Computed values

At the HSE06 hybrid DFT level, C9H7ClF3NO4S [P-1] shows a calculated energy gap of 3.88 eV.
According to r2SCAN meta-GGA, Sc4CoNi2 [R-3m] has a worst-axis ρ_0λ of 19.3 ×10⁻¹⁶ Ω m².
At the r2SCAN+rVV10 level, Cd3 Cs2 Te4 [Ibam] shows an atomic volume of 37.9 Å³/atom. In experiments on it, the volume is 37.08 Å³/atom (diffraction).
At the HISS+SOC level, a (11-20)-oriented surface of Al1 In4 N3 P2 [R3m] (3.7 Å thick film) (remark: doubtful: this k-mesh is coarse for a metal) shows an E_vac − E_VBM of 6.18 eV.
At the GGA-PBEsol level, Co1 W2 [Cmmm] shows a lowest Γ-point phonon frequency excluding acoustic modes (imaginary reported as negative) of 96.12 cm-1.
At the PET-OMat-S (machine-learned potential) level, Ag2 Ca1 Mg5 [Immm] (remark: without LO-TO splitting) shows a top zone-centre optical mode of 258 cm-1.
At the rev-vdW-DF2 level, Cl6 I1 Sb1 [P-421m] (remark: doubtful) shows a hole effective mass (harmonic mean over directions) of 3.862 m₀.
At the rVV10 level, La1 Mg2 Pt2 [I4/mmm] shows an atomic volume of 21.9 Å³/atom.
According to PET-OMat-S (machine-learned potential), In1 La2 Ni4 Pb1 [Pmm2] (1/1 SL) has a Hill shear modulus of 25.34 GPa, a Young's modulus E in the Hill approximation of 68.16 GPa, a highest Gamma-point phonon wavenumber of the calculated cell of 231.1 cm-1, a VRH Poisson's ratio of 0.345, an aggregate compressional wave velocity V_P of 3.512 km s⁻¹ and an isotropic aggregate V_S of 1.708 km s⁻¹.
According to PET-OMat-S (machine-learned potential), Cu1 Mn3 Ni2 [P3m1] has a lowest Γ-point phonon frequency excluding acoustic modes (imaginary reported as negative) of 70.38 cm-1.
At the r2SCAN+U level, Mn2Fe8O5(PO4)5 [C2/c] shows an energy gain of the most stable altermagnetic configuration over the lowest non-altermagnetic one of 1.0 meV per magnetic atom, an average AM spin splitting of 0.124 eV and a max. AM spin splitting of 0.45 eV.
At the r2SCAN+rVV10 level, a (10-16)-oriented surface of MoSe2 (molybdenum(IV) selenide) [P63mc] (remark: may be polar) shows a surface energy γ of 1.13 J m-2.
According to r2SCAN, for the best-conducting or the mean polarisation, Au3 Cs1 [R-3m] (remark: above a zero of ε1 at 4.52 eV that is too damped to count) has an energy ħω_pl of the lowest plasma resonance (highest-conductivity or mean polarisation) of 5.98 eV.
According to r2SCAN meta-GGA, a (210)-oriented surface of galena (lead monosulfide) [Fm-3m] has a surface energy γ of 0.28 J m-2.
According to r2SCAN+rVV10, Br4 Ce1 Gd1 H2 [P-6m2] has a m*_DOS (electrons) of 14 m₀, a N_c at 300 K of 1.3e+21 cm^-3, an energy difference from the first conduction band to the next with the same spin of 0.09 eV, an exchange splitting between the conduction band minima of the two spin channels of 0.81 eV, a hole mass of 23 m₀ and a DOS effective mass m*_DOS (holes) of 10 m₀.
At the mBEEF level, Au1 Ca1 Cu1 Si2 [F222] shows a mean density of states in a window of roughly ±0.4 eV centred on E_F of 0.299 states/eV per atom.
At the r2SCAN meta-GGA level, the point defect V_N^{0} in N5 Pr1 Th4 [I4/m] (N-rich chemical potentials) shows a defect formation energy of 4.13 eV.
At the r2SCAN meta-GGA level, Mn3 Ru4 V1 [Pmmm] shows a Bader volume averaged over V sites of 9.0 Å^3, a Bader volume averaged over Mn sites of 10.2 Å^3 and a Bader volume averaged over Ru sites of 17.0 Å^3.
According to HSE06 hybrid DFT, Cd5 S1 Te4 [I-4] (strained +2.25% in shear between [001] and [110]) (remark: without LO-TO splitting) has a top zone-centre optical mode of 250 cm-1.
According to r2SCAN meta-GGA, Ag4 Si4 Sr3 [Immm] has a G of 32.6 GPa, an E-modulus of 83.6 GPa, a Poisson's ratio ν of 0.28, a crystallographic density D_x of 5.34 g cm⁻³, an incompressibility K of 63.0 GPa and a universal anisotropy index A^U of 0.17.
According to r2SCAN meta-GGA, Ga2O3 (gallium sesquioxide) [P63/mmc] has a bulk-to-shear modulus ratio of 2.53, a longitudinal wave velocity of 7.34 km s⁻¹, a shear wave velocity of 3.73 km s⁻¹, an average sound velocity of 4.18 km s⁻¹, a Debye characteristic temperature of 575 K and a glass limit of κ_lat of 1.8 W/mK. Experimentally, Ga2O3 (C2/m) has a Debye temperature of 738 K.
At the r2SCAN+rVV10 level, Fr3H2Cl [P-3m1] shows a Bader volume averaged over Fr sites of 46.4 Å^3, a Bader volume averaged over H sites of 20.0 Å^3 and a Bader volume averaged over Cl sites of 38.3 Å^3.
According to r2SCAN meta-GGA, orthorhombic perovskite calcium iridate has a highest magnetic moment on any atom of 0.46 Bohr magnetons, a μ_0M_s of 0.20 T, an absolute spin polarisation at the Fermi level of 82 % and a ferromagnetic stabilization energy relative to the lowest competing magnetic order of 15 meV per magnetic atom. As measured, CaIrO3 (Cmcm) has a saturation moment per atom of 0.008 μB (polycrystal, 5 K, SQUID magnetometry).
At the HSE06 + SOC level, IrP2 [P21/c] shows a thermopower S (undoped, best-conducting direction, 600 K) of 693 μV/K, a thermopower S (undoped, best-conducting direction, 900 K) of 449 μV/K, an undoped Seebeck coefficient along the second-best conducting direction at 600 K of 676 μV/K, an undoped Seebeck coefficient along the second-best conducting direction at 900 K of 494 μV/K, a Seebeck coefficient α without doping (third most conductive axis, T = 600 K) of -368 μV/K and a Seebeck coefficient α without doping (third most conductive axis, T = 900 K) of -60 μV/K.
According to GGA-PBEsol, K2 Na2 O4 Sn1 [C2/m] (in the K2Na2PbO4 lattice) (remark: without LO-TO splitting) has a top zone-centre optical mode of 480 cm-1.
At the r2SCAN+rVV10 level, MoTeSe/SnS2 bilayer shows an interlayer binding energy of 14.90 meV/Å², an interface spacing of 3.429 Å and an interfacial dipole step ΔV of 0.009 eV.
At the r2SCAN+U level, K2 Ni1 O4 Ti1 [Pca21] shows a formation energy per atom of -2.21 eV per atom.
According to r2SCAN meta-GGA, Ga1 Mn1 Nd3 S7 [P63] (calculated at 600 K) has a cubic anharmonicity of the forces at classical thermal amplitudes as a percentage of the harmonic term of 25, a percent of heat-carrying phonon scattering due to four-phonon processes of 8 and a percentage contribution of tunneling to thermal conductivity of 27.
According to r2SCAN with HSE06 band edges, the point defect Mg_Cu in Cu2 O4 W1 [P-1] (Wyckoff position 2i (0.22, 0.7, 0.4)) (remark: further charges may be stable) has a (0/+1) level relative to the valence band maximum of 1.68 eV and a (0/+1) level's depth below the conduction band minimum of 0.66 eV.
According to MS-PBEl, Ag7 O12 Pr1 [Im-3] (uniaxial strain ∥ [110]: +2.25%) has a mean density of states in a window of roughly ±0.4 eV centred on E_F of 0.304 states/eV per atom.
At the r2SCAN meta-GGA level, Ga9O8 [C2/m] shows a magnetic moment per atom of 0.00 μ_B/atom.
According to GGA-PBEsol, NbRh2 [P63/mmc] has a bulk resistivity × MFP, basal plane of 15.57 10⁻¹⁶ Ω m², a ρ_0λ along c of 6.343 10⁻¹⁶ Ω m², a VRH Poisson's ratio of 0.373, an aggregate compressional wave velocity V_P of 5.641 km s⁻¹, an isotropic aggregate V_S of 2.537 km s⁻¹ and an elastic Debye temperature θ_D of 346.3 K.